Within r²SCAN+rVV10, Sc4SeS4 (space group Cm) is found to have a bulk modulus B_0 of 78 GPa.
La4C4SO3 (space group Cm) was studied in MACE-MPA-0+D3(BJ) (machine-learned potential), where its bulk modulus B_0 equals 75 GPa.
Within DFT (r2SCAN), MnTa2Te4 (space group C2/m) is found to have a bulk modulus B_0 of 64 GPa.
Ti5CoSb2 (space group I4/mcm) was studied in DFT (r2SCAN), where its bulk modulus B_0 equals 118 GPa.
orthorhombic MoRuP was studied in DFT (r2SCAN), where its bulk modulus B_0 equals 277 GPa.
C8H18Si2 (space group P21/c) was studied in r²SCAN+rVV10, where its bulk modulus B_0 equals 9 GPa.
C20H22N2NiO10S2 (space group P-1) was studied in r²SCAN+rVV10, where its bulk modulus B_0 equals 21 GPa.
Within r²SCAN+rVV10, CsTlHg2Se4 (space group I222) is found to have a bulk modulus B_0 of 18 GPa.
Within DFT (r2SCAN), NbTeO5 (space group P1) is found to have a bulk modulus B_0 of 111 GPa.
CsUF6 (space group R-3) was studied in DFT (r2SCAN) (remark: doubtful), where its bulk modulus B_0 equals 14 GPa.
Within r²SCAN+rVV10, Sn2TeS6 (space group P-31m) is found to have a bulk modulus B_0 of 33 GPa.
Within DFT (r2SCAN), NiZr7Te14 (space group P3) is found to have a bulk modulus B_0 of 21 GPa.
Within DFT (r2SCAN), weberite-type Ca2Sb2O7 is found to have a bulk modulus B_0 of 156 GPa. Experiment gives it a bulk modulus of 154.6 GPa (295 K, high-pressure X-ray diffraction to 9.23 GPa).
Ca2Rh3Al (space group R-3m) was studied in PET-OMat-S (machine-learned potential), where its bulk modulus B_0 equals 104 GPa.
Within r²SCAN+U, Li2FeO3 (space group C2/m) is found to have a bulk modulus B_0 of 106 GPa.
Within r²SCAN+U, CsFeMo2O8 (space group P-3) is found to have a bulk modulus B_0 of 15 GPa.
Within DFT (r2SCAN), CaLaPd4 (space group F-43m) is found to have a bulk modulus B_0 of 109 GPa.
Within DFT (r2SCAN), AcGaO3 (space group Pm-3m) is found to have a bulk modulus B_0 of 191 GPa.
Within DFT (r2SCAN), RbLiZnO2 (space group I-4m2) is found to have a bulk modulus B_0 of 56 GPa.
Within DFT (r2SCAN), Sc2Zn16Al (space group R3m) is found to have a bulk modulus B_0 of 98 GPa.
Within DFT (r2SCAN), BeHgSi2As4 (space group I-4) is found to have a bulk modulus B_0 of 76 GPa.
Within DFT (r2SCAN), Er2Cu(SO4)2(TeO3)2 (space group P-1) is found to have a bulk modulus B_0 of 62 GPa.
Tm3Mn3Ga2Si (space group P-62m) was studied in DFT (r2SCAN), where its bulk modulus B_0 equals 80 GPa.
Within DFT (r2SCAN), Mg2Co3Si (space group R-3m) is found to have a bulk modulus B_0 of 129 GPa.
ErW(CN)8·4H2O (space group P4/nmm) was studied in r²SCAN+rVV10, where its bulk modulus B_0 equals 38 GPa.
La5Al4 (space group C2/m) was studied in DFT (r2SCAN), where its bulk modulus B_0 equals 43 GPa.
Within DFT (r2SCAN), Y3O4Cl (space group Cmcm) is found to have a bulk modulus B_0 of 111 GPa.
CrNiP (space group P-62m) was studied in DFT (r2SCAN), where its bulk modulus B_0 equals 164 GPa.
Dy3SnSe2 (space group Immm) was studied in r²SCAN+rVV10, where its bulk modulus B_0 equals 75 GPa.
Within DFT (r2SCAN), CuGa3 (space group Immm) is found to have a bulk modulus B_0 of 79 GPa.
Nb2Mo2SSe7 (space group P3m1) was studied in rVV10, where its bulk modulus B_0 equals 49 GPa.
Within r²SCAN+U, CuNiV4O12 (space group C2) is found to have a bulk modulus B_0 of 73 GPa.